formula & symmetry & method & remark & result & experiment \\
\hline
Ba$_{3}$FeS$_{5}$ & I4/mcm & r²SCAN & - & largest atomic magnetic moment 3.20 μB; saturation magnetisation μ_0M_s 0.19 T; magnitude of the spin polarization at the Fermi level 100 %; magnetic energy difference ΔE = E$_{other}$ − E$_{FM}$ (lowest-energy other order) 41 meV per magnetic atom & - \\
L21 ScCo$_{2}$Sn & - & r²SCAN & - & largest atomic magnetic moment 1.31 μB; saturation magnetisation μ_0M_s 0.00 T; magnitude of the spin polarization at the Fermi level 0.0 %; magnetic energy difference ΔE = E$_{other}$ − E$_{FM}$ (lowest-energy other order) -57 meV per magnetic atom & ordered moment 0.55 μB (for Co, magnetization at 5 K), saturation moment per atom 0.255 μB (at 4.2 or 5 K) \\
Li$_{2}$MnS$_{2}$ & I2$_{1}$2$_{1}$2$_{1}$ & r²SCAN & - & largest atomic magnetic moment 4.13 μB; saturation magnetisation μ_0M_s 0.00 T; magnetic energy difference ΔE = E$_{other}$ − E$_{FM}$ (lowest-energy other order) -122.9 meV per magnetic atom & - \\
GdIr$_{2}$ & P6$_{3}$/mmc & PBE & - & largest atomic magnetic moment 6.98 μB; saturation magnetisation μ_0M_s 1.49 T; magnitude of the spin polarization at the Fermi level 6 %; magnetic energy difference ΔE = E$_{other}$ − E$_{FM}$ (lowest-energy other order) 5 meV per magnetic atom & GdIr2 (MgCu2 type, Fd-3m): saturation moment per atom 2.3 μB (0 K) \\
Hf$_{3}$Zr$_{3}$TcBi$_{2}$ & P$\bar{6}$2m & r²SCAN & the magnetic order is undecided & largest atomic magnetic moment 0.07 μB; saturation magnetisation μ_0M_s 0.02 T; magnitude of the spin polarization at the Fermi level 25 % & - \\
Li$_{2}$SrRh$_{2}$ & I4/mmm & r²SCAN & - & largest atomic magnetic moment 0.54 μB; saturation magnetisation μ_0M_s 0.13 T; magnitude of the spin polarization at the Fermi level 63 %; magnetic energy difference ΔE = E$_{other}$ − E$_{FM}$ (lowest-energy other order) 10 meV per magnetic atom & - \\
RbFeSiO$_{4}$ & Cm & PBE & - & largest atomic magnetic moment 3.59 μB; saturation magnetisation μ_0M_s 0.00 T; magnetic energy difference ΔE = E$_{other}$ − E$_{FM}$ (lowest-energy other order) -36.5 meV per magnetic atom & - \\
Sr$_{3}$Fe$_{2}$O$_{5}$ & Immm & r²SCAN+U & - & largest atomic magnetic moment 3.37 μB; saturation magnetisation μ_0M_s 0.00 T; magnetic energy difference ΔE = E$_{other}$ − E$_{FM}$ (lowest-energy other order) -105 meV per magnetic atom & ordered moment 2.76 μB (for Fe, 1.4 K, neutron powder diffraction) \\
MnPoO3 & Pnma & r²SCAN & - & largest atomic magnetic moment 4.14 μB; saturation magnetisation μ_0M_s 0.00 T; magnetic energy difference ΔE = E$_{other}$ − E$_{FM}$ (lowest-energy other order) -48 meV per magnetic atom & - \\
double perovskite Ca$_{2}$GdTaO$_{6}$ & - & r²SCAN & the magnetic order is undecided & largest atomic magnetic moment 6.84 μB; saturation magnetisation μ_0M_s 0.61 T; magnetic energy difference ΔE = E$_{other}$ − E$_{FM}$ (lowest-energy other order) 0.0 meV per magnetic atom & - \\
Na$_{2}$TlCrO$_{4}$ & I$\bar{4}$2m & r²SCAN+U & - & largest atomic magnetic moment 0.81 μB; saturation magnetisation μ_0M_s 0.00 T; magnetic energy difference ΔE = E$_{other}$ − E$_{FM}$ (lowest-energy other order) -2 meV per magnetic atom & - \\
CaMn$_{2}$Sb$_{2}$ & P4$_{2}$mc & r²SCANh & - & largest atomic magnetic moment 4.30 μB; saturation magnetisation μ_0M_s 0.00 T & CaMn2Sb2 (P-3m1): ordered moment 3.4 μB (for Mn, neutron diffraction) \\
LiCoSeCl & I212121 & r²SCAN & - & largest atomic magnetic moment 2.36 μB; saturation magnetisation μ_0M_s 0.00 T; magnetic energy difference ΔE = E$_{other}$ − E$_{FM}$ (lowest-energy other order) -48.8 meV per magnetic atom & - \\
VCuBe$_{4}$ & F$\bar{4}$3m & r²SCAN & - & largest atomic magnetic moment 2.01 μB; saturation magnetisation μ_0M_s 0.00 T; magnitude of the spin polarization at the Fermi level 0.0 %; magnetic energy difference ΔE = E$_{other}$ − E$_{FM}$ (lowest-energy other order) -11 meV per magnetic atom & - \\
Ni$_{2}$B$_{6}$O$_{11}$ & C2 & r²SCAN+U & - & largest atomic magnetic moment 1.71 μB; saturation magnetisation μ_0M_s 0.00 T; magnetic energy difference ΔE = E$_{other}$ − E$_{FM}$ (lowest-energy other order) -6 meV per magnetic atom & - \\
ordered MnSb$_{0.5}$As$_{0.5}$ & P$\bar{6}$m2 & r²SCAN & - & largest atomic magnetic moment 3.84 μB; saturation magnetisation μ_0M_s 1.11 T; magnitude of the spin polarization at the Fermi level 5 %; magnetic energy difference ΔE = E$_{other}$ − E$_{FM}$ (lowest-energy other order) 66 meV per magnetic atom & - \\
Ba$_{4}$CoOS$_{4}$ & P4/nmm & r²SCAN & - & largest atomic magnetic moment 2.18 μB; saturation magnetisation μ_0M_s 0.00 T; magnetic energy difference ΔE = E$_{other}$ − E$_{FM}$ (lowest-energy other order) -143 meV per magnetic atom & - \\
Np$_{2}$Ni$_{2}$Sn & P4/mbm & r²SCAN & - & largest atomic magnetic moment 3.49 μB; saturation magnetisation μ_0M_s 0.00 T; magnitude of the spin polarization at the Fermi level 0.0 % & - \\
Fe$_{5}$Co$_{8}$Ga$_{3}$ & Pm$\bar{3}$m & r²SCAN & - & largest atomic magnetic moment 3.02 μB; saturation magnetisation μ_0M_s 1.60 T; magnitude of the spin polarization at the Fermi level 94 %; magnetic energy difference ΔE = E$_{other}$ − E$_{FM}$ (lowest-energy other order) 116 meV per magnetic atom & - \\
Y$_{2}$FeC$_{2}$ & Pnma & r²SCAN & - & largest atomic magnetic moment 1.91 μB; saturation magnetisation μ_0M_s 0.09 T; magnitude of the spin polarization at the Fermi level 10 %; magnetic energy difference ΔE = E$_{other}$ − E$_{FM}$ (lowest-energy other order) -72 meV per magnetic atom & - \\
LuScCo$_{6}$B$_{4}$ & P6/mmm & r²SCAN & - & largest atomic magnetic moment 0.55 μB; saturation magnetisation μ_0M_s 0.05 T; magnitude of the spin polarization at the Fermi level 4 %; magnetic energy difference ΔE = E$_{other}$ − E$_{FM}$ (lowest-energy other order) -8 meV per magnetic atom & - \\
FeRuF$_{6}$ & P$\bar{1}$ & PBE+U & - & largest atomic magnetic moment 3.47 μB; saturation magnetisation μ_0M_s 0.00 T; magnetic energy difference ΔE = E$_{other}$ − E$_{FM}$ (lowest-energy other order) -6 meV per magnetic atom & - \\
Na2Ni3O6 & C2/m & r²SCAN & - & largest atomic magnetic moment 1.60 μB; saturation magnetisation μ_0M_s 0.00 T; magnetic energy difference ΔE = E$_{other}$ − E$_{FM}$ (lowest-energy other order) -7 meV per magnetic atom & - \\
CuF$_{4}$ & Cmce & r²SCAN & - & largest atomic magnetic moment 0.41 μB; saturation magnetisation μ_0M_s 0.00 T; magnitude of the spin polarization at the Fermi level 0.0 %; magnetic energy difference ΔE = E$_{other}$ − E$_{FM}$ (lowest-energy other order) -17.2 meV per magnetic atom & - \\
Cs$_{12}$Ag$_{6}$F$_{19}$ & P2$_{1}$/m & r²SCAN & the magnetic order is undecided & largest atomic magnetic moment 0.50 μB; saturation magnetisation μ_0M_s 0.01 T & - \\
LiMnO$_{2}$ & P2$_{1}$/c & r²SCAN+U+rVV10 & - & largest atomic magnetic moment 3.30 μB; saturation magnetisation μ_0M_s 0.00 T; magnetic energy difference ΔE = E$_{other}$ − E$_{FM}$ (lowest-energy other order) -25.4 meV per magnetic atom & LiMnO2 (Pmmn): ordered moment 3.69 μB (for Mn, 11 K, neutron powder diffraction) \\
BaCrP & P4/nmm & r²SCAN+rVV10 & - & largest atomic magnetic moment 3.04 μB; saturation magnetisation μ_0M_s 0.00 T; magnitude of the spin polarization at the Fermi level 0.0 %; magnetic energy difference ΔE = E$_{other}$ − E$_{FM}$ (lowest-energy other order) -277 meV per magnetic atom & - \\
Li$_{2}$FeTiO$_{4}$ & Cm & r²SCAN+U & - & largest atomic magnetic moment 3.39 μB; saturation magnetisation μ_0M_s 0.00 T; magnetic energy difference ΔE = E$_{other}$ − E$_{FM}$ (lowest-energy other order) -58 meV per magnetic atom & - \\
Ca$_{7}$Zn$_{2}$N$_{10}$ & I4/mmm & r²SCAN & - & largest atomic magnetic moment 0.30 μB; saturation magnetisation μ_0M_s 0.08 T; magnitude of the spin polarization at the Fermi level 11 % & - \\
tetragonal RbO$_{2}$ & - & r²SCAN & - & largest atomic magnetic moment 0.31 μB & - \\
MoCrBH & P4/mbm & r²SCAN & - & largest atomic magnetic moment 0.90 μB; saturation magnetisation μ_0M_s 0.00 T; magnitude of the spin polarization at the Fermi level 0.0 %; magnetic energy difference ΔE = E$_{other}$ − E$_{FM}$ (lowest-energy other order) -4 meV per magnetic atom & - \\
Rb$_{2}$YbF$_{4}$ & Cmce & r²SCAN & - & largest atomic magnetic moment 0.16 μB; saturation magnetisation μ_0M_s 0.01 T; magnetic energy difference ΔE = E$_{other}$ − E$_{FM}$ (lowest-energy other order) 1 meV per magnetic atom & - \\